Calculated properties

- trigonal Cl6 In1 Sr1 Y1 (space group P-31c): hybrid DFT (HSE06) calculated band gap 4.42 eV
- rhombohedral Ba1 Cl6 In2 Sr1 (space group R3): r²SCAN+rVV10 calculated band gap 3.50 eV
- monoclinic Ge1 Sn3 Ta4 (space group Cm): hybrid DFT (HSE06) calculated band gap 0.00 eV
- NbMn4Mg (space group F-43m): rSCAN calculated band gap 0.00 eV
- monoclinic Se2 Te2 Y3 (space group C2/m): r²SCAN+rVV10 calculated band gap 0.00 eV
- rhombohedral lutetium oxide(0001) slab (space group R-3c), 9.8-Å-thick slab: hybrid DFT (HSE06) calculated band gap 3.31 eV; vs experiment: bulk Lu2O3 (Ia-3): band gap = 5.5 eV (optical edge)
- trigonal Hf2 S4 Sn1 Te2 (space group P3m1): HSE06+D3(BJ) calculated band gap 0.00 eV
- Cd2RuF8 (space group C2/m): DFT (r2SCAN) calculated band gap 0.79 eV
- orthorhombic Cd1 N1 Y3 (space group Imma): DFT (r2SCAN) calculated band gap 0.00 eV
- monoclinic Sc2 Si1 Te5 Y3 (space group C2/m), biaxially strained by +0.8% in the (010) plane: hybrid DFT (HSE06) calculated band gap 0.00 eV
- Ba3Mn2ScO9 (space group P63/mmc): hybrid DFT (HSE06) calculated band gap 0.21 eV
- trigonal Ba1 Br6 Cs2 Mn1 (space group P-3m1): B1WC calculated band gap 4.18 eV
- trigonal Al1 In1 P1 Sb1(11-20) slab (space group P3m1), 6.4-Å-thick slab: DFT (r2SCAN) calculated band gap 1.08 eV
- AmPdH3 (space group Pm-3m): hybrid DFT (HSE06) calculated band gap 0.00 eV
- MoB2O6 (space group C2): DFT (r2SCAN) calculated band gap 3.12 eV
- hexagonal N6 V5 W1 (space group P-62m): hybrid DFT (HSE06) calculated band gap 0.00 eV
- orthorhombic Ge6 Pt1 Y2 (space group Cmce): DFT (r2SCAN) calculated band gap 0.00 eV
- As1 Cd1 Cs1, thin (100)-oriented layer, ~9 Å thick, indexed on the ordered crystal's axes, outermost As replaced by Bi: HISS calculated band gap 0.70 eV
- rhombohedral O12 Ti5 Zn2 (space group R-3): r²SCANh calculated band gap 3.92 eV
- tetragonal Mn5 Nb1 Ta4 (space group P4/mmm): DFT (r2SCAN) calculated band gap 0.00 eV
- rhombohedral F6 In1 La1 (space group R-3): r²SCAN0 calculated band gap 9.41 eV
- orthorhombic Pt2 Rh1 Zn1 (space group Cmmm), biaxially strained by -4.5% in the (001) plane: rev-vdW-DF2 calculated band gap 0.00 eV
- CaGa2O4 (space group Cmcm): DFT (r2SCAN) calculated band gap 3.27 eV
- monoclinic Ce2 Na3 Pu1 S6 (space group C2/m): hybrid DFT (HSE06) calculated band gap 2.81 eV
- monoclinic C7 F5 N1 (space group Pc): GW (G0W0 from r²SCAN) calculated band gap 6.86 eV
- TbPdAl (space group Pnma): DFT (r2SCAN) (remark: 4f levels left out) calculated band gap 0.00 eV
- orthorhombic Br2 Ce2 O1 S1 (space group Pmc2_1): hybrid DFT (HSE06) calculated band gap 2.62 eV
- IrRuO4 (space group P21/c): DFT (LDA) calculated band gap 0.00 eV
- RuPtO4 (space group Cmmm), at 2 GPa: hybrid DFT (HSE06) calculated band gap 0.00 eV
- rhombohedral Ge1 Ni2 Si1 Ti2 (space group R3m): hybrid DFT (HSE06) calculated band gap 0.94 eV
- orthorhombic Mg1 S6 Zn5 (space group C222), uniaxial strain ∥ [001]: -3%: GW (G0W0 from PBEsol) calculated band gap 3.40 eV
- orthorhombic Cu1 Hf1 S3 Tl1 (space group Cmcm): hybrid DFT (HSE06) calculated band gap 1.74 eV